{"formula": "C9H9BrO5 (P-1, Z = 2, 120 K, diffraction)", "source": "measured", "unit-cell volume [Å³]": 501.3}
{"formula": "Ca3SnH2 (Cmcm, Z = 4, 296 K, diffraction)", "source": "measured", "unit-cell volume [Å³]": 526.3}
{"formula": "Sr2CoO2Cl2 (I4/mmm, 14 atoms per cell, powder X-ray diffraction)", "source": "measured", "unit-cell volume [Å³]": 249.6}
{"formula": "Co (α, hcp, P63/mmc, 2 atoms per cell, phase stable below 450 C)", "source": "measured", "unit-cell volume [Å³]": 21.92}
{"formula": "C7H14BrNO (P-1, 48 atoms per cell, 293 K, diffraction)", "source": "measured", "unit-cell volume [Å³]": 471.7}
{"formula": "HoCoGe (Pnma, 12 atoms per cell, polycrystal, 295 K, powder X-ray diffraction)", "source": "measured", "unit-cell volume [Å³]": 209.6}
{"formula": "Ti5Si3 (Mn5Si3 type, P63/mcm, 16 atoms per cell)", "source": "measured", "unit-cell volume [Å³]": 249.1}
{"formula": "V2FeO4 (cubic, Fd-3m, Z = 8)", "source": "measured", "unit-cell volume [Å³]": 610.9}
{"formula": "K2Sb4S7 (C2/c, 52 atoms per cell, diffraction)", "source": "measured", "unit-cell volume [Å³]": 1414}
{"formula": "La2TiO5 (Pnma, Z = 4, diffraction)", "source": "measured", "unit-cell volume [Å³]": 490.2}
{"formula": "FeCo2O4 (spinel, Fd-3m, 56 atoms per cell)", "source": "measured", "unit-cell volume [Å³]": 562.3}
{"formula": "Cs3HgBr5 (Pnma, Z = 4, diffraction)", "source": "measured", "unit-cell volume [Å³]": 1457}
{"formula": "SnN2 (Pa-3, 12 atoms per cell)", "source": "measured", "unit-cell volume [Å³]": 130.2}
{"formula": "VSe (NiAs type, P63/mmc, 4 atoms per cell, 298 K)", "source": "measured", "unit-cell volume [Å³]": 69.03}
{"formula": "Y2Ge2O7 (P41212, Z = 4, powder X-ray diffraction)", "source": "measured", "unit-cell volume [Å³]": 572.7}
{"formula": "Hf (α, hcp, P63/mmc, 2 atoms per cell, 298 K)", "source": "measured", "unit-cell volume [Å³]": 45.28}
{"formula": "PrBi (NaCl type, Fm-3m, 8 atoms per cell)", "source": "measured", "unit-cell volume [Å³]": 270}
{"formula": "Ca5Ir3O12 (P-62m, Z = 1, powder XRD)", "source": "measured", "unit-cell volume [Å³]": 245.9}
{"formula": "SnH7C3SNO (Pbca, 112 atoms per cell, 150 K, diffraction)", "source": "measured", "unit-cell volume [Å³]": 1399}
{"formula": "IrSn4 (P3121, 15 atoms per cell, single crystal, single-crystal X-ray diffraction)", "source": "measured", "unit-cell volume [Å³]": 342.5}
{"formula": "PdSi (Pnma, 8 atoms per cell, powder, X-ray diffraction)", "source": "measured", "unit-cell volume [Å³]": 118.1}
{"formula": "Hf (P63/mmc, 2 atoms per cell, diffraction)", "source": "measured", "unit-cell volume [Å³]": 44.76}
{"formula": "CsZr6BI14 (Cmce, 88 atoms per cell, diffraction)", "source": "measured", "unit-cell volume [Å³]": 2949}
{"formula": "Ba2Fe2Se2OF2 (I4/mmm, Z = 2, 293 K, diffraction)", "source": "measured", "unit-cell volume [Å³]": 343.5}
{"formula": "HoB6 (CaB6 type, Pm-3m, Z = 1)", "source": "measured", "unit-cell volume [Å³]": 68.77}
{"formula": "GdLu3S6 (P21/m, Z = 2, diffraction)", "source": "measured", "unit-cell volume [Å³]": 450.9}
{"formula": "UO3 (γ, I41/amd, Z = 16)", "source": "measured", "unit-cell volume [Å³]": 951.3}
{"formula": "AlSiH9C3Cl2O (P21/c, 68 atoms per cell, 176 K, diffraction)", "source": "measured", "unit-cell volume [Å³]": 914.2}
{"formula": "Yb4As6Rh7 (Im-3m, Z = 2, diffraction)", "source": "measured", "unit-cell volume [Å³]": 562.3}
{"formula": "LiEuAsS3 (P21/c, Z = 4, 100 K, diffraction)", "source": "measured", "unit-cell volume [Å³]": 517.2}
{"formula": "PbFCl (matlockite, P4/nmm, Z = 2)", "source": "measured", "unit-cell volume [Å³]": 120.6}
{"formula": "Nb3Sn (Pm-3n, 8 atoms per cell, powder, 300 K, synchrotron X-ray diffraction)", "source": "measured", "unit-cell volume [Å³]": 148.5}